formula, symmetry, case, method, remark, result, observed
β-MgMoO₄, #12, "Mg self-interstitial, in the growth that favours it most", r²SCAN with HSE06 band edges, further charges may be stable, formation energy at the VBM for charge state +2 -4.31 eV; formation energy at the VBM for charge state +1 -1.05 eV, -
YbGa₄, #12, -, r2SCAN, -, Yb 5d partial density of states at the Fermi level per eV per Yb atom 0.15; Yb 4f partial density of states at the Fermi level per eV per Yb atom 0.29; Ga 4s partial density of states at the Fermi level per eV per Ga atom 0.050; Ga 4p partial density of states at the Fermi level per eV per Ga atom 0.12, -
Y₂FeZnC, #123, -, WC, -, density of states N(E) averaged over approximately E_F ± 0.4 eV 0.487 states/eV per atom, -
Y₂NiCoO₆, #14, -, r²SCAN+U, -, VBM offset between the two spin channels 0.48 eV; fully spin-polarised energy range at the bottom of the conduction band 0.53 eV, -
LuB4, P4/mbm, -, r2SCAN, -, interband contribution to ε_2 at 0.5 eV 49; interband contribution to ε_2 at 0.75 eV 45; interband contribution to ε_2 at 1 eV 27; interband contribution to ε_2 at 1.25 eV 16; interband contribution to ε_2 at 1.5 eV 10; interband contribution to ε_2 at 2 eV 7.0, -
Ti4PtNiAl6, Imm2, +0.5% biaxial strain in the (001) plane, EAM (force field), -, strain energy per atom 0.249 meV atom⁻¹; mean biaxial stress (tension positive) 0.481 GPa, -
HgNiGe₂O₆, #15, -, r²SCAN+U shifted to the HSE06 gap, -, refractive index for 589 nm light polarised at an angle of 21° to the a-axis 1.96; refractive index n_b at 589 nm 1.99; refractive index at 589 nm at 39° to the c axis 2.06, -
LaVF₆, #225, -, HSE06, -, largest sphere-integrated V moment magnitude 1.55 Bohr magnetons, -
KLi₆SbO₆, #166, -, r2SCAN, -, calculated E_g 4.15 eV, -
PdGa/SiGe(110) Schottky contact, -, -, r2SCAN, -, γ_int 0.86 J m-2, -
V₄Nb, #166, -, PBEsol, -, min. optical phonon freq. at Γ (imag. as negative) 172.5 cm⁻¹, -
BaMgB₂O₅, #14, -, r2SCAN, -, conduction-band effective mass 0.54 m_0, -
Ba₂CaWO₆, #87, -, r2SCAN, -, calculated lowest direct energy gap with spin–orbit effects 3.34 eV, "band gap 3.6 eV (powder, diffuse reflectance)"
beta'-Mo₉O₂₆, -, -, r²SCAN+U, -, bulk modulus 99 GPa, -
Y₄RuCu₂In, #166, -, r2SCAN, -, N(E_F) 0.49 per eV per atom, -
UAuSb₂, #129, -, r²SCAN+rVV10, -, density 11.62 g cm⁻³; ΔE vs. competing phases -12 meV atom⁻¹; cohesive energy 4.33 eV per atom; density of states at the Fermi energy 0.35 per eV per atom, -
PrN(100)/Lu₂O₃(100) interface, -, -, r²SCAN+rVV10, -, separation work 1.30 J m-2; shortest distance across the interface 2.20 Å; dipole-induced potential shift at the interface 0.04 eV, -
Nb₂Ni₃Si, #212, -, r2SCAN, -, net magnetic moment μ 0.47 μ_B/atom, -
CuMnHfSe4, Imma, -, r2SCAN, -, "u_rms(Cu) along a at 298 K 0.113 Å; square root of the b-axis mean-square displacement of Cu at 298 K 0.119 Å; u_rms,∥c(Cu, 298 K) 0.120 Å; u_rms(Mn) along a at 298 K 0.106 Å; square root of the b-axis mean-square displacement of Mn at 298 K 0.100 Å; u_rms,∥c(Mn, 298 K) 0.106 Å", -
KAgMnCl6, P312, -, SCAN+rVV10, doubtful, directional harmonic mean hole mass ⟨1/m_h*⟩⁻¹ 4.287 m_0, -
KHoCr2O8, P-3m1, -, r2SCAN, -, ab-plane effective electron mass 1.8 m_0; m_e*[001] 12 m_0, -
Sc₆ZnBi₂, #189, -, r2SCAN, -, "unscreened Drude ħω_p 1.55 eV; minimum principal-axis bare plasma energy ħω_p,min 1.30 eV; lowest plasmon energy 13.82 eV; solar absorptance of an opaque sample 53 %; daylight transmittance of a 10 nm film 37 %; bandwidth of hyperbolic dispersion 0.00 eV", -
wurtzite ZnO, P63mc, Li on Zn's site next to S on O's site, PBE0, Li_Zn–S_O(+5) can rearrange into a lower defect; Li_Zn–S_O(+5) may not be converged; Li_Zn–S_O(+3) has rearranged away from the named sites; Li_Zn–S_O(+3) may not be converged, (5+/3+) CTL above the VBM 0.62 eV, -
La2AuGa3, Pmm2, -, r2SCAN, -, mean net atomic charge of La from Bader analysis 1.54 e; mean net atomic charge of Au from Bader analysis -1.30 e; mean net atomic charge of Ga from Bader analysis -0.59 e, -
HfH₂(101)/LaSeF(101̄0) interface, -, -, r²SCAN+rVV10, this method failed a lab check: work of separation, separation work 0.609 J m-2, -
MnRhAs, #189, -, "r²SCAN, for the best-conducting or the mean polarisation", above a zero of ε1 at 0.32 eV that is too damped to count, lowest plasmon energy (best-conducting or mean polarization) 20.70 eV, -
TiFeRhAl, #216, at 600 K, r2SCAN, -, frequency ω at which the normalized cumulative κ_L of 100 nm grains reaches 50% 152 cm⁻¹; frequency ω at which the normalized cumulative κ_L of 100 nm grains reaches 90% 279 cm⁻¹, -
Ba₂PtGa₇, #115, -, r2SCAN, -, "CIELAB lightness L* 82; colour parameter a* 0.00; CIELAB b* (+ yellow, − blue) 3; colour coordinate C* (CIELAB) 3", -
ZnIrAsO₆, #163, -, r2SCAN, -, magnitude of the As quadrupole coupling constant 22.2 MHz; highest As NQR frequency 11.1 MHz; electric field gradient V_zz at O -10.0 ×10²¹ V/m²; η of the EFG at O 0.45; magnitude of the O quadrupole coupling constant 6.19 MHz; highest O NQR frequency 1.79 MHz, -
protoamphibole Mg₇Si₈O₂₂F₂, -, -, r2SCAN, -, conduction-band effective mass 0.48 m_0, -
Sc₃Hf₅N₈, #166, -, r2SCAN, -, shear modulus μ 187 GPa; modulus of elasticity in tension 451 GPa; Poisson's ratio ν 0.20; density 10.3 g cm⁻³; incompressibility K 254 GPa; A_U 0.05, -
Ba2Si3O8, P21, -, r2SCAN, -, net magnetic moment μ 0.00 μ_B/atom, -